Calculated properties

Formula & Symmetry & Case & Theory & Remark & Result & expt. \\
\hline
rhombohedral Cm2SeS & R-3m & - & r2SCAN meta-GGA & - & total magnetic moment 0.00 μB per formula unit & - \\
rhombohedral Bi2NiGaO6 & R3 & (0001) surface plane, outermost layer Ga, subsurface 3 O and, on the other side, outermost layer Bi, subsurface 3 O & r2SCAN meta-GGA & - & average surface energy of the two slab faces 0.83 J/m2; directionally averaged mean tensile surface stress f 0.3 N/m & - \\
beta-zinc orthoarsenite & - & - & r2SCAN meta-GGA & - & C11 43.2 GPa; C12 17.7 GPa; C13 20.7 GPa; C22 84.5 GPa; C23 22.5 GPa; C33 57.9 GPa & - \\
tetragonal silver gallium ditelluride (AgGaTe2) & I-42d & - & r2SCAN+rVV10 & - & formation energy relative to the convex hull 0.0 meV atom⁻¹; cohesive energy 3.10 eV/atom; crystal density 5.96 g/cm^3; formation energy with SOC -0.294 eV/atom & cohesive energy = 2.81 eV per atom (mass spectrometry), density = 6.05 g/cm³ (chalcopyrite, X-ray), formation enthalpy = -140.2 kJ/mol \\
monoclinic LaSnF5 & C2/c & - & r2SCAN meta-GGA & - & linear pressure coefficient of E_g 70.5 meV/GPa; theoretical dE_g/d ln V -0.74 eV; theoretical volume deformation potential of the minimum direct band gap -1.00 eV; bulk modulus 10.4 GPa & - \\
hexagonal LaPtAs & P6_3/mmc & - & r2SCAN meta-GGA & - & interband ε_2 at 0.5 eV 21; interband ε_2 at 0.75 eV 14; interband ε_2 at 1 eV 9.8; interband ε_2 at 1.25 eV 18; interband ε_2 at 1.5 eV 21; interband ε_2 at 2 eV 16 & - \\
Cr2VTe4 & C2/m & - & r2SCAN + SOC & - & V orbital moment for magnetization along the b axis -0.028 μB & - \\
Eu2AgTe4 & P-4m2 & - & r2SCAN+rVV10 & - & N(E_F) with SOC 0.92 per eV per atom & - \\
orthorhombic Ca3MnO4 & Pmmm & - & r2SCAN+U & - & closest Mn–O contact distance 2.29 Å; closest Ca–O contact distance 2.32 Å & - \\
monoclinic SnFBr & P2_1/m & - & DD-RSH-CAM & - & theoretical band gap 3.55 eV & - \\
hexagonal CaMg2Cu3 & P6_3/mmc & - & r2SCAN meta-GGA & - & interband ε_2 at 3 eV 6.0; interband ε_2 at 5 eV 3.3 & - \\
cubic Ca12AgZn6 & Im-3 & - & r2SCAN meta-GGA & - & C11 37.5 GPa; C12 19.0 GPa; C44 11.0 GPa & - \\
monoclinic RbCuGaF6 & C2 & - & r2SCAN meta-GGA & - & effective DOS N_v (T = 300 K) 1.4e+21 per cm³; energy offset ΔE to the next same-spin valence band 0.98 eV; energy separation between the spin-up and spin-down valence-band maxima 0.77 eV & - \\
tetragonal Sc2ZrAl5 & I4/mmm & - & r2SCAN meta-GGA & - & interband ε_2 at 0.5 eV 48; interband ε_2 at 0.75 eV 25; interband ε_2 at 1 eV 23; interband ε_2 at 1.25 eV 20; interband ε_2 at 1.5 eV 27; interband ε_2 at 2 eV 31 & - \\
monoclinic rubidium bisulfide (RbHS) & P2_1/m & -0.75% biaxial strain in the (010) plane & r2SCAN meta-GGA & - & cell volume per atom 26.4 Å³ per atom & - \\
monoclinic Ta2Te3 & P2_1/m & - & DFT (PBEsol) & doubtful: the cell's symmetry or starting geometry may have kept it from a lower structure & cell volume per atom 25.2 Å³ per atom & Ta2Te3 (C2/m): volume = 25.83 Å³/atom (diffraction) \\
orthorhombic CaPdZn & Pnma & - & r2SCAN meta-GGA & - & hyperbolic window width 0.00 eV; mean imaginary part of the interband dielectric function from 800 to 2500 nm 30 & - \\
monoclinic K2NaFeH6 & C2/c & - & r2SCAN shifted to the HSE06 gap & - & threshold energy for direct absorption of 10 per micrometer 5.53 eV; α at 589 nm (direct transitions only) 0.00 per μm; limiting efficiency of a 0.5-micrometre-thick solar cell based on the direct absorption spectrum 1.5 % & - \\
cubic InP(110)/cubic CdSe(110) interface & - & - & r2SCAN+rVV10 with HSE06 band edges & - & ΔE_v (film relative to the substrate) 0.355 eV; ΔE_c (film relative to the substrate) 0.347 eV & - \\
MnPt8Al2 & C2/m & - & r2SCAN meta-GGA & - & Mn 3d orbital occupancy per atom 5.4; band center ε_3d − E_F of occupied Mn states -3.07 eV; Pt 5d orbital occupancy per atom 9.0; band center ε_5d − E_F of occupied Pt states -3.52 eV; Al 3p orbital occupancy per atom 2.2; band center ε_3p − E_F of occupied Al states -5.01 eV & - \\
monoclinic strontium dialuminate (SrAl4O7) & C2/c & - & r2SCAN meta-GGA & - & total magnetic moment per atom 0.00 μ_B/atom & - \\
LiAlO2 & P41212 & - & r2SCAN meta-GGA & - & electron effective mass in the ab plane 0.49 m_e; c-axis electron effective mass 0.52 m_e & - \\
tetragonal CaRhPdAs2 & I-4m2 & - & r2SCAN meta-GGA & - & Ca 3d PDOS at E_F (states/eV/Ca atom) 0.44; Rh 4d PDOS at E_F (states/eV/Rh atom) 1.42; Pd 4d PDOS at E_F (states/eV/Pd atom) 0.54; As 4s PDOS at E_F (states/eV/As atom) 0.053; As 4p PDOS at E_F (states/eV/As atom) 0.51 & - \\
monolayer GeSe contacted by TaC(100) & - & - & r2SCAN+rVV10 & - & rigid work of separation 0.873 J/m2; monolayer–substrate separation 2.94 Å; contact work function 3.65 eV; vacuum-level shift ΔE_vac upon sheet adsorption 0.207 eV & - \\
Zr8ZnAl5 & Cmmm & (113) surface & r2SCAN meta-GGA & - & surface formation energy 1.98 J/m2 & - \\
orthorhombic VMnCoIr & Pmmm & - & r2SCAN meta-GGA & - & bare plasma frequency ω_pl 4.06 eV; root mean square (RMS) electron velocity on the Fermi surface 4.16 ×10⁵ m/s; ρ·λ 12.9 ×10⁻¹⁶ Ω m²; ω_p,min 3.34 eV; ω_p,max 4.38 eV; best-axis ρλ 11.2 ×10⁻¹⁶ Ω m² & - \\
orthorhombic La2Ni3 & Cmce & - & r2SCAN+rVV10 & - & cell volume per atom 18.6 Å³ per atom & volume = 19.68 Å³/atom (diffraction) \\
rhombohedral ordered MgTe0.5Se0.5 & R3m & - & r2SCAN+rVV10 and r2SCAN & signs depend on the cell's orientation & piezo coefficient d15 -5.0 pC/N; piezo coefficient d22 -3.1 pC/N; piezo coefficient d31 -2.4 pC/N; piezo coefficient d33 5.2 pC/N & - \\
y-YPS & - & - & r2SCAN meta-GGA & - & stabilization energy due to electron self-trapping 0.77 eV; self-trapped electron level depth 3.43 eV; depth of the small electron polaron state localised on yttrium 0.00 eV & - \\
Gd(OH)3 & P63/m & - & r2SCAN meta-GGA & - & formation energy relative to the convex hull 0.0 meV atom⁻¹; cohesive energy 4.86 eV/atom; crystal density 5.51 g/cm^3 & density = 5.56 g/cm³ \\
trigonal BaFePtO6 & P-31c & spins ferromagnetic & DFT (PBEsol) & - & cell volume per atom 14.1 Å³ per atom & - \\
triclinic C14H10O2N4 & P-1 & - & r2SCAN+rVV10 & - & formation energy relative to the convex hull 297 meV atom⁻¹; cohesive energy 5.24 eV/atom; crystal density 1.57 g/cm^3 & - \\